DFT results

r2SCAN + SOC run on C₁₀H₁₂S₄ (P-1) finished: r2SCAN+SOC band gap = 2.15 eV
r2SCAN + SOC run on C₁₂H₁₈Cl₄N₄Zn (P-1) finished: r2SCAN+SOC band gap = 3.21 eV
r2SCAN + SOC run on Cr1 N4 Sr3 (Pnma) finished: r2SCAN+SOC band gap = 1.90 eV
r2SCAN + SOC run on magnesium germanium nitride (MgGeN₂) (Cm) finished: r2SCAN+SOC band gap = 1.92 eV; vs experiment: MgGeN2 (Pna21): band gap = 4.28 eV (film, optical transmittance)
r2SCAN + SOC run on In1 Nb3 O9 (P2₁) finished: r2SCAN+SOC band gap = 3.28 eV